Simulation summary

- C14H14OSe (P-1, No. 2): r2SCAN+rVV10 electron mass (at 14° from b) 2.0 m_e, electron mass (at 15° from the normal to the bc plane) 6.6 m_e, electron mass (at 8° from c) 16 m_e
- SrSiF (R-3m, No. 166): DFT (r2SCAN) mean electron effective mass 0.30 electron masses
- Pd7AgTe2 (I4/mmm): DFT (r2SCAN) colour CIELAB (L*) 82, colour CIELAB (a*) -2, colour CIELAB (b*) 3, colour CIELAB (C*) 4
- MgCu2-type BaPd2: DFT (r2SCAN) plasma frequency 2.00 eV, rms Fermi velocity 4.13 ×10⁵ m/s, resistivity times mean free path 57.0 ×10⁻¹⁶ Ω m²
- Rb3Ti2Br9 (Cmc2_1, No. 36): r2SCAN+U+rVV10 mean Bader charge (Rb) 0.87 e, mean Bader charge (Ti) 1.78 e, mean Bader charge (Br) -0.69 e
- InF (P4/nmm): r2SCAN+rVV10 mean Bader basin volume (In) 23.6 Å³, mean Bader basin volume (F) 13.3 Å³
- Mo2Se5 (C2/m): r2SCAN+rVV10 net magnetic moment 0.0 μB per atom
- CoPd2NiGe8 (C2, No. 5): DFT (r2SCAN) formation energy -0.1 eV per atom
- La2Pt2Ga (Cmmm, No. 65): DFT (r2SCAN) bulk modulus 80 GPa
- baddeleyite-type HfO2, sulfur substitutional on oxygen adjacent to a nitrogen substitutional on oxygen (S(O)–N(O)): DFT (r2SCAN) (remark: the host may rearrange around N_O–S_O(+3); a level of N_O–S_O may be missing) metastable transition level above valence band (+4/+3) 0.52 eV, metastable transition level above valence band (+3/+2) 1.03 eV
- MoRhPt (Imm2, No. 44): DFT (r2SCAN) colour CIELAB (L*) 85, colour CIELAB (a*) 0.00, colour CIELAB (b*) -3, colour CIELAB (C*) 3
- BaMg2FeH8(10-11) surface (P-3m1, No. 164), terminated by half a plane of Ba over 2 H, from the bulk band edges: hybrid DFT (HSE06) surface electron affinity 0.4 eV
- COS (R3m, No. 160), at 3 GPa: optB88-vdW lowest optical phonon at the zone centre (negative if imaginary) 164.1 cm⁻¹
- CoMnO4 (C2/m, No. 12): r2SCAN+U+rVV10 hole mass (at 3° from [10−1]) 1.4 m_e, hole mass (along b) 2.7 m_e, hole mass (at 22° from the normal to the ab plane) 4.4 m_e
- Au (Im-3m): DFT (r2SCAN) mean Bader basin volume (Au) 17.6 Å³
- Cu3O2 (R-3m, No. 166): DFT-LDA net magnetic moment 0.0 μB per atom
- CuSiO3 (Pmma, No. 51), calcium substitutional on copper (Ca(Cu)), 1 in 8: DFT (PBEsol) (remark: not the ground state; doubtful) calculated widest gap near the Fermi level 1.615 eV [lab value: undoped CuSiO3 (dehydrated dioptase, R-3): band gap 3.52 eV (powder, 300 K, UV-VIS reflectance)]
- CeScNi2Bi2 (P-4m2): DFT (r2SCAN) density of states within about 0.2 eV of the Fermi level 0.360 states/eV per atom, spin polarisation near the Fermi level 69.50 %, largest spin moment on one atom 0.873 μB
- Y2GeO5 (P2_1/c, No. 14), holes: r2SCAN with spin–orbit coupling highest power factor over relaxation time (300 K) 13 ×10¹⁰ W/(m K² s), highest power factor over relaxation time (600 K) 18 ×10¹⁰ W/(m K² s), highest power factor over relaxation time (900 K) 19 ×10¹⁰ W/(m K² s)
- Sr2IrSbN (P4/mmm, No. 123): r2SCAN+rVV10 quadrupole coupling size (Sb) 483 MHz, highest NQR line (Sb) 145 MHz, field gradient Vzz (N) -6.09 ×10²¹ V/m², field gradient's asymmetry (N) 0.00, quadrupole coupling size (N) 3.01 MHz, highest NQR line (N) 2.26 MHz
- ScFeIrRh (F-43m, No. 216), neutral iridium vacancy (V(Ir)), 32-atom cell: PBEsol+DMFT largest lasting moment of a d shell in the paramagnet 2.951 μB, largest instantaneous moment of a d shell 3.084 μB
- BaAuBi2 (Cmcm, No. 63): r2SCAN+rVV10 electrons per atom (filled shells, Bi 6p) 3.8, band centre from the Fermi level (filled shells, Bi 6p) -2.69 eV
- BaSi6N8O (Imm2, No. 44), -2.4% biaxial strain in the (001) plane: DFT (PBEsol) energy relative to the unstrained cell 18.27 meV/atom, mean in-plane stress, positive in tension -10.45 GPa
- Pmmn RuB2(110) on P-6m2 WC(10-11): r2SCAN+rVV10 work of separation 5.04 J/m², shortest distance across 1.65 Å, contact potential 1.19 eV
- Ag3P11 (Cm, No. 8), -2% biaxial strain in the (100) plane: DFT (r2SCAN) calculated smallest direct gap 1.317 eV
- MgHg2Se3 (Imm2), Li on Mg's site: r2SCAN+rVV10 with HSE06 band edges transition level above valence band (0/-1) 0.03 eV, transition level below conduction band (0/-1) 0.94 eV
- Fe3CoSi4 (R3): DFT (r2SCAN) volume 11 Å³ per atom
- CrNiAs (P-62m): DFT (r2SCAN) permittivity at 633 nm (ε1) 5.3, permittivity at 633 nm (ε2) 19
- Hf2CuN (Cmcm, No. 63): DFT (r2SCAN) unscreened plasma energy of free electrons 3.56 eV, least unscreened plasma energy over polarisations 2.70 eV, lowest plasmon 15.85 eV, plasmonic quality −ε1/ε2 at 633 nm 0.08, sunlight absorbed by an opaque piece 44 %, daylight through a 10 nm film 26 %
- Sc5Sn3S (P6_3/mcm, No. 193): DFT (r2SCAN) resistivity times mean free path along worst axis 45.8 ×10⁻¹⁶ Ω m²
- chalcopyrite ZnSiP2, arsenic substitutional on silicon (As(Si)): r2SCAN with HSE06 band edges emission width at 300 K (hole capture at charge 0) 0.25 eV
- Sb2Te2Se/CdI2 heterobilayer: r2SCAN+rVV10 binding energy 11.5 meV/Å², spacing 3.78 Å, interface dipole 0.0505 eV